When Hf3Ca2O8 [C2/m, #12] is calculated with HSE06, the calculated Eg (direct) is 5.96 eV and the calculated band gap including spin-orbit coupling is 5.82 eV.
We ran HSE06 on CdCaO2 [R-3m, #166] and found that its calculated Eg (direct) is 3.98 eV. In the lab, Cd0.5Ca0.5O (alloy, Fm-3m) shows an optical gap of 2.83 eV.
When Na2IrH7 [C2/c] is calculated with r²SCAN+rVV10, the calculated Eg (direct) is 4.20 eV and the calculated band gap including spin-orbit coupling is 3.90 eV.
We ran PBE+U on hashemite (CrBaO4) and found that its calculated Eg (direct) is 2.91 eV. In experiments on CrBaO4 (Pnma), the band gap is 2.6 eV.
We ran HSE06 on Os2Ca2O7 [C2, #5] and found that its calculated Eg (direct) is 1.67 eV. Measurements on Os2Ca2O7 (Imma) find an optical gap of 0.24 eV (roughly, a direct gap, at 20 K, by linear extrapolation of optical conductivity, on a polycrystal).
We ran HSE06 on RbAgCuBr6 [Cm] and found that its calculated Eg (direct) is 0.79 eV.
We ran HSE06 on CuK2P [Cmcm, #63] and found that its calculated Eg (direct) is 1.99 eV.
We ran HSE06 on La2SrO3S [R3m, #160] and found that its calculated Eg (direct) is 4.46 eV.
When Mn4Si7 [P-4c2, #116] is calculated with HSE06, the calculated Eg (direct) is 1.32 eV. In experiments on Mn4Si7 (P-4c2), the smallest direct gap is 0.9 eV (film, optical absorption).
We ran HSE06 on MoPa2MnO8 [I-4m2, #119] and found that its calculated Eg (direct) is 3.29 eV.
We ran HSE06 on Na5FrP2 [Immm, #71] and found that its calculated Eg (direct) is 0.50 eV, its calculated band gap including spin-orbit coupling is 0.49 eV and its calculated smallest same-k valence-to-conduction gap with SOC is 0.49 eV.
We ran HSE06 on C10H14Cl3NO5 [P21] and found that its calculated Eg (direct) is 4.89 eV and its calculated band gap including spin-orbit coupling is 4.89 eV.
When C14H24N6Rb2 [P-1, #2] is calculated with HSE06, the calculated Eg (direct) is 1.37 eV and the calculated band gap including spin-orbit coupling is 1.36 eV.
We ran r²SCAN on Yb2Cu(SO4)2(TeO3)2 [P-1] and found that its calculated Eg (direct) is 0.20 eV and its calculated band gap including spin-orbit coupling is 0.20 eV.
When HgBaGeS4 [Ama2, #40] is calculated with r²SCAN+rVV10, the calculated Eg (direct) is 2.27 eV.
We ran HSE06 on N2S3O2 [C2/c, #15] and found that its calculated Eg (direct) is 2.30 eV.
We ran HSE06 on Pa2Na3KS6 [C2/m, #12] and found that its calculated Eg (direct) is 2.06 eV.
We ran HSE06 on NpLiCl6 [C2/m, #12] and found that its calculated Eg (direct) is 2.54 eV.
We ran HSE06 on HfCa6S8 [Fm-3m, #225] and found that its calculated Eg (direct) is 3.29 eV, its calculated band gap including spin-orbit coupling is 3.21 eV and its calculated smallest same-k valence-to-conduction gap with SOC is 3.21 eV.
When Bi3SbS6 [Cmc21, #36] is calculated with r²SCAN+rVV10, the calculated Eg (direct) is 1.56 eV and the calculated band gap including spin-orbit coupling is 0.87 eV.
When NiVO3 [P-1] is calculated with r²SCANh, the calculated Eg (direct) is 1.92 eV, the density is 5.41 g/cm3 and the formation energy ΔEcp relative to the most competing phases is 7 meV/atom.
We ran r²SCAN+rVV10 on C13H18ClNO2 [P-1, #2] and found that its calculated Eg (direct) is 3.14 eV.
We ran HSE06 on SnGaCaH [P3m1, #156] and found that its calculated Eg (direct) is 1.58 eV, its calculated band gap including spin-orbit coupling is 0.53 eV and its calculated smallest same-k valence-to-conduction gap with SOC is 1.39 eV.
We ran HSE06 on K3InAs2O8 [C2/m, #12] and found that its calculated Eg (direct) is 4.94 eV and its calculated band gap including spin-orbit coupling is 4.62 eV.